V₂CrO₆ (No. 5) | r2SCAN+U | nearest-neighbour bond length d(V–O): 1.67 Å | nearest-neighbour bond length d(Cr–O): 1.94 Å
ordered Mg₀.₂₅Cd₀.₅Zn₀.₂₅Se (No. 111) | HSE06 | calculated band-gap energy: 2.12 eV
SnY₂ (No. 189) | r²SCAN | DOS at EF with SOC: 0.35 per eV per atom
ordered Ga₀.₇₅Al₀.₂₅N (No. 215), +0.8% isotropic strain within the (001) plane | HSE06 | calculated direct band gap: 3.527 eV; vs expt.: Ga0.75Al0.25N (alloy, P63mc): band gap = 3.95 eV (film, 106 nm, 300 K, spectroscopic ellipsometry)
InNiTlF₆ (No. 149) | r2SCAN+U | effective density of states in the valence band at 300 K: 5.6e+19 cm^-3 | separation of the two highest valence bands in the VBM spin channel: 0.88 eV | absolute VBM↑–VBM↓ separation: 0.17 eV
Zr₄C₃As (0001) (No. 194) | r²SCAN | surface energy γ: 1.91 J m⁻²
AlY₂Si₂ (No. 71), -0.5% isotropic strain within the (001) plane | LDA (VWN) | density of electronic states g(E) within roughly 0.2 eV on either side of the Fermi level: 0.490 states/eV per atom
CaFe2O4-type La₂BaO₄ | r²SCAN | shear modulus: 42.2 GPa | elastic modulus: 109 GPa | Poisson's coefficient ν: 0.29 | crystal density: 6.34 g/cm^3 | B: 82.2 GPa | universal anisotropy: 0.32
Ba3As4 (Fdd2) | r2SCAN+rVV10 | elastic constant C11: 60.1 GPa | elastic constant C12: 26.4 GPa | elastic constant C13: 20.8 GPa | elastic constant C22: 58.9 GPa | elastic constant C23: 25.5 GPa | elastic constant C33: 70.7 GPa
baddeleyite-type TiO₂, F incorporated on the O sublattice, at (0.44, 0.18, 0.65) on a 4e lattice site | r2SCAN with HSE06 band edges (remark: further charges may be stable) | PL band width W(300 K) for hole capture by the 0 state: 0.46 eV
PtPdMg (No. 194) | r²SCAN | average Bader charge of Mg: 1.62 e | average Bader charge of Pd: -0.71 e | average Bader charge of Pt: -0.91 e
CuMgMo2N3 (Pm) | r²SCAN | E_compound − E_competing phases: 52 meV atom⁻¹
TiSCl (Pmmn) | r2SCAN+rVV10 | formation energy per atom: -1.79 eV per atom
HgBa₂O₂Br₂ (No. 12) | PBEsol | lowest zone-center optical phonon frequency (negative if imaginary): 61.28 cm^-1 | direction-averaged optical dielectric constant: 4.028 | orientationally averaged refractive index in the long-wavelength limit: 2.007
BiInS3 (P21/m) | r²SCAN | lowest zone-center optical phonon frequency (negative if imaginary): 40.62 cm^-1 | lattice thermal conductivity at 300 K, averaged over x, y and z: 1.730 W/m·K | κl,avg (300 K, no isotope scattering): 1.730 W/m·K
PtCuMo (No. 107) | PBEsol | formation energy per atom: -0.11 eV per atom
Te (No. 166) | r2SCAN+rVV10 | shear modulus: 12.7 GPa | elastic modulus: 32.5 GPa | Poisson's coefficient ν: 0.28 | crystal density: 6.20 g/cm^3 | B: 23.2 GPa | universal anisotropy: 1.2; vs expt.: Te (P3221): bulk modulus = 19 GPa; Te (hexagonal, P3121): Young's modulus = 40 GPa, Poisson's ratio = 0.33; Te (rhombic): density = 6.24 g/cm³ (293 K); Te (trigonal, P3121): shear modulus = 16 GPa
InSbS (No. 12), Se incorporated on the S sublattice, under the most favorable growth conditions for the defect | r2SCAN+rVV10 with HSE06 band edges | energy of formation for net charge 0 with the electron chemical potential at the VBM: -0.08 eV | energy of formation for net charge -1 with the electron chemical potential at the VBM: 1.48 eV | energy of formation for net charge -2 with the electron chemical potential at the VBM: 2.77 eV
ThLi₂Rb₂O₄ (No. 12) | r²SCAN | conduction-band density-of-states effective mass: 0.50 m_e | effective density of states in the conduction band at 300 K: 8.8e+18 cm^-3 | splitting between the lowest and second-lowest conduction bands: 0.78 eV | hole effective mass: 5.9 m_e | valence band DOS mass: 14 m_e | effective density of states in the valence band at 300 K: 1.3e+21 cm^-3
Zr₂YLa (No. 99) | r²SCAN | principal EFG component Vzz at the La site: -3.40 ×10²¹ V/m² | (Vxx − Vyy)/Vzz at the La site: 0.01 | La quadrupolar coupling constant CQ (absolute value): 16.9 MHz | highest ν_NQR(La): 3.63 MHz | principal EFG component Vzz at the Y site: 0.48 ×10²¹ V/m² | (Vxx − Vyy)/Vzz at the Y site: 0.04
InCl5 (P2/m) | HSE06 | calculated Eg (direct): 3.19 eV | calculated band gap with SOC: 3.14 eV
ScSbO₄ (No. 65), at a temperature of 300 K | r²SCAN | phonon thermal conductivity along the a axis: 32 W/m·K | lattice thermal conductivity along the b axis: 20 W/m·K | lattice thermal conductivity κl in the c direction: 52 W/m·K
FeYSi₂ (001) (No. 11), Si termination above Y | r²SCAN | work function: 4.55 eV
ScGa3Al2N6 (P-4m2), neutral Ga-on-Al antisite, 48-atom cell | PBEsol | calculated maximum gap around the Fermi energy: 2.298 eV | calculated energy of the lowest unoccupied state relative to the highest occupied state: 2.298 eV